AlBP₂ (R3m, #160), P = 2 GPa by PBEsol → theoretical minimum vertical band gap 1.511 eV
rutile GeO₂ (P4₂/mnm, #136), uniaxial ε_[110] = +2%, ε_⊥ = 0 by r²SCAN → theoretical minimum vertical band gap 2.302 eV [experimental value: unstrained GeO2 (rutile, P42/mnm): band gap = 4.6 eV (single crystal, spectroscopic ellipsometry)]
ZnSiN₂ (R3̄m, #166), uniaxial strain ∥ [112̄0]: +0.5% by DSH → theoretical minimum vertical band gap 4.657 eV
TiRaO₃ (Pm3̄m, #221) by r2SCAN+D3(BJ)-ATM → theoretical minimum vertical band gap 2.059 eV
Zn₃HgS₂Se₂ (Pm, #6) by PBEsol → theoretical minimum vertical band gap 0.768 eV
AsOF (P4₁2₁2, #92) by HSE06 → theoretical minimum vertical band gap 3.686 eV
AsTeCl (P6₃mc, #186), in the unit cell of AsSeCl by LDA (VWN) → theoretical minimum vertical band gap 1.138 eV
AgS2TaO7 (Cmcm) by HSE06+D3(BJ) → theoretical minimum vertical band gap 3.598 eV